With DFT (r2SCAN), we obtain for Ge<sub>9</sub>O<sub>3</sub>N<sub>10</sub> (space group P6<sub>3</sub>) a calculated E<sub>g</sub> of 2.75 eV.
Calculations on Mo2AlCo5 (space group Amm2) with hybrid DFT (HSE06) yield a calculated E<sub>g</sub> of 0.00 eV.
Calculations on BiMg<sub>4</sub>SbN<sub>6</sub> (space group Cm) with GW (G0W0 from r2SCAN) yield a calculated E<sub>g</sub> of 2.15 eV.
Calculations on Nb<sub>3</sub>PdS<sub>6</sub> (space group R-3) with hybrid DFT (HSE06) yield a calculated E<sub>g</sub> of 0.00 eV.
With hybrid DFT (HSE06), we obtain for MgBa<sub>2</sub>S<sub>2</sub>Br<sub>2</sub> (space group I4/mmm) a calculated E<sub>g</sub> of 3.41 eV.
With hybrid DFT (HSE06), we obtain for NaP7 (space group I41/acd) a calculated E<sub>g</sub> of 2.48 eV.
With hybrid DFT (HSE06), we obtain for MoW<sub>2</sub>Zr<sub>2</sub>Ta (space group Amm2) a calculated E<sub>g</sub> of 0.00 eV.
With vdW-DF-C09, we obtain for K<sub>2</sub>SiP<sub>2</sub> (space group Ibam) a calculated E<sub>g</sub> of 1.11 eV.
With hybrid DFT (HSE06), we obtain for Zr<sub>2</sub>HfN<sub>4</sub> (space group Cmcm) a calculated E<sub>g</sub> of 0.72 eV.
Calculations on Y<sub>4</sub>SeS<sub>3</sub> (space group P6<sub>3</sub>/mmc) with DFT (r2SCAN) yield a calculated E<sub>g</sub> of 0.00 eV.
With r2SCAN+rVV10, we obtain for Sb8S9 (space group R-3m) a calculated E<sub>g</sub> of 0.00 eV.
With hybrid DFT (HSE06), we obtain for Ge2SeTe (space group Pmm2) (remark: doubtful) a calculated E<sub>g</sub> of 0.37 eV.
Calculations on Mn<sub>2</sub>CaSr<sub>3</sub>O<sub>8</sub> (space group P4mm) with hybrid DFT (HSE06) yield a calculated E<sub>g</sub> of 2.39 eV.
Calculations on orthorhombic NiGe (-1% uniaxial strain along [001]) with hybrid DFT (HSE06) yield a calculated E<sub>g</sub> of 0.00 eV.
With DFT-LDA, we obtain for Mo<sub>3</sub>V<sub>2</sub>Ta (space group Cmmm) a calculated E<sub>g</sub> of 0.00 eV.
Calculations on Pb<sub>3</sub>MgSe<sub>3</sub>Te (space group R3m) (on the lattice of CdPb3Se3Te) with hybrid DFT (HSE06) yield a calculated E<sub>g</sub> of 1.72 eV.
Calculations on CsPr2Ag3Te5 (space group Cmcm) with hybrid DFT (HSE06) (remark: 4f levels left out) yield a calculated E<sub>g</sub> of 1.54 eV.
Calculations on Li2Tl2STe3 (space group C2) (+1% biaxial strain in the (001) plane) with SCAN yield a calculated E<sub>g</sub> of 0.85 eV.
With hybrid DFT (HSE06), we obtain for CsCaInO3 (space group Cmcm) a calculated E<sub>g</sub> of 3.67 eV.
Calculations on Bi<sub>2</sub>Sr<sub>2</sub>O<sub>7</sub> (space group Imma) with hybrid DFT (HSE06) yield a calculated E<sub>g</sub> of 1.66 eV.
With DFT (r2SCAN), we obtain for BiOs<sub>4</sub>ReTi<sub>6</sub> (space group P4/nmm) a calculated E<sub>g</sub> of 0.00 eV.
With hybrid DFT (HSE06), we obtain for weberite-type NbGd<sub>3</sub>O<sub>7</sub> (space group Cmcm) a calculated E<sub>g</sub> of 4.31 eV.
With hybrid DFT (HSE06), we obtain for monoclinic libethenite (Cu<sub>2</sub>PO<sub>5</sub>H) a calculated E<sub>g</sub> of 3.83 eV. Experiment gives Cu2PO5H (Pnnm) a band gap of 3.43 eV (powder, diffuse reflectance).
With hybrid DFT (HSE06), we obtain for In<sub>2</sub>Li<sub>3</sub>Na<sub>3</sub>F<sub>12</sub> (space group Ia-3d) a calculated E<sub>g</sub> of 7.66 eV.
Calculations on Ba<sub>5</sub>SSe<sub>4</sub> (space group Immm) (+1.6% uniaxial strain along [010]) with DD-RSH-CAM yield a calculated E<sub>g</sub> of 3.47 eV.
Calculations on MoSc<sub>2</sub>O<sub>6</sub> (space group P4<sub>2</sub>/mnm) with hybrid DFT (HSE06) yield a calculated E<sub>g</sub> of 3.08 eV.
With hybrid DFT (HSE06), we obtain for Mg<sub>4</sub>PbSeTe<sub>4</sub> (space group I4/mmm) a calculated E<sub>g</sub> of 0.94 eV.
With hybrid DFT (HSE06), we obtain for PaSc<sub>2</sub>Tl<sub>2</sub>Se<sub>6</sub> (space group C2/m) a calculated E<sub>g</sub> of 1.95 eV.
With DFT (r2SCAN), we obtain for Sn<sub>2</sub>Ga<sub>4</sub>La<sub>3</sub> (space group C2/m) a calculated E<sub>g</sub> of 0.00 eV.
Calculations on GaAlS<sub>2</sub>Te (space group Imm2) (1 + 1 superlattice) with hybrid DFT (HSE06) yield a calculated E<sub>g</sub> of 2.95 eV.
Calculations on TiZr<sub>3</sub>O<sub>8</sub> (space group P-43m) with DFT (r2SCAN) yield a calculated E<sub>g</sub> of 3.92 eV.
Calculations on V<sub>2</sub>NbGe<sub>6</sub> (space group C222) (-2.25% biaxial strain in the (010) plane, other dimensions held) with optB88-vdW yield a calculated E<sub>g</sub> of 0.00 eV.